DFT results

PBEsol predicts that V2AlC MAX phase has a DOS within ~0.2 eV of EF of 0.548 states/eV per atom.
LDA gives ScCuAs2 (space group P4/nmm) (using the YCuAs2 cell parameters) a DOS within ~0.2 eV of EF of 0.303 states/eV per atom.
LDA gives a (110) slab of NiCuAl (space group F-43m) (7.9 Å slab) a DOS within ~0.2 eV of EF of 0.546 states/eV per atom.
LDA predicts that D022 NbGa3 has a DOS within ~0.2 eV of EF of 0.157 states/eV per atom and a mean Fermi velocity ⟨vF⟩ of 3.596 10⁵ m/s.
r2SCAN predicts that HfMo3N4 (space group P-6m2) has a DOS within ~0.2 eV of EF of 0.482 states/eV per atom, a Hill-averaged shear modulus GH of 145.6 GPa, an isotropic Young's modulus in the Voigt–Reuss–Hill (VRH) scheme of 380.7 GPa, a c11 of 567.7 GPa, a c12 of 215.8 GPa and a c13 of 212.4 GPa.
RPBE gives TiRuAgCu (space group I-4m2) (remark: doubtful) a DOS within ~0.2 eV of EF of 0.435 states/eV per atom.
TPSS predicts that Zr2MoN (space group P63/mmc) has a DOS within ~0.2 eV of EF of 1.051 states/eV per atom.
PBEsol gives CsCl-type RhAl a DOS within ~0.2 eV of EF of 0.279 states/eV per atom, a mean Fermi velocity ⟨vF⟩ of 5.042 10⁵ m/s, a Hill-averaged shear modulus GH of 100.4 GPa, an isotropic Young's modulus in the Voigt–Reuss–Hill (VRH) scheme of 260.4 GPa, a c11 of 315.6 GPa and a c12 of 162.4 GPa.
vdW-DF-cx predicts that a 2D sheet of NbS2 (180°-twisted bilayer, S-on-S stacking) has a DOS within ~0.2 eV of EF of 0.840 states/eV per atom.
PBE predicts that Ti2CN (space group P4/mmm) (using the Zr2CN cell parameters) has a DOS within ~0.2 eV of EF of 0.432 states/eV per atom and a mean Fermi velocity ⟨vF⟩ of 4.727 10⁵ m/s.
PBE gives NiAgRh2 (space group I4/mmm) (using the NiAgCu2 cell parameters) a DOS within ~0.2 eV of EF of 1.481 states/eV per atom, a mean Fermi velocity ⟨vF⟩ of 2.926 10⁵ m/s, a spin polarization P close to the Fermi level of 4.84 % and a largest on-site spin moment of 0.118 Bohr magnetons.
PBE predicts that Dy2O2Te (space group I4/mmm) ((001) in-plane biaxial strain of +0.75%) has a DOS within ~0.2 eV of EF of 2.594 states/eV per atom, a spin polarization P close to the Fermi level of -94.56 %, a largest on-site spin moment of 4.736 Bohr magnetons, a strain energy of 1.097 meV per atom and a half-trace of the in-plane stress tensor (compression negative) of 1.267 GPa.
PBE gives C15 HfZn2 (space group Fd-3m) (+0.8% biaxial strain in the (001) plane) a DOS within ~0.2 eV of EF of 1.123 states/eV per atom.
When ScAl3 (Pm-3m) at ambient pressure is measured, the shear modulus is 68.4 GPa (polycrystal, ultrasonic pulse echo) and the Young's modulus is 166 GPa (295 K). PBEsol predicts that L12 ScAl3 (space group Pm-3m) (at 15 GPa) has a DOS within ~0.2 eV of EF of 0.268 states/eV per atom, a mean Fermi velocity ⟨vF⟩ of 8.467 10⁵ m/s, a Hill-averaged shear modulus GH of 107.0 GPa, an isotropic Young's modulus in the Voigt–Reuss–Hill (VRH) scheme of 258.7 GPa, a c11 of 273.2 GPa and a c12 of 85.88 GPa.
PBEsol gives purple plague (AuAl2) (space group Fm-3m) (under biaxial strain of +1.6% in the (110) plane, other dimensions fixed) a DOS within ~0.2 eV of EF of 0.310 states/eV per atom, a mean Fermi velocity ⟨vF⟩ of 10.76 10⁵ m/s, an unscreened plasma energy averaged over polarisation directions of 7.593 eV, a direction-averaged resistivity scaling figure of merit (ρ0λ) of 10.16 10⁻¹⁶ Ω m², a strain energy of 6.982 meV per atom and a half-trace of the in-plane stress tensor (compression negative) of 3.742 GPa.
PBE gives Ti2NbCN2 (space group P3m1) (using the Hf2NbCN2 cell parameters) a DOS within ~0.2 eV of EF of 0.458 states/eV per atom.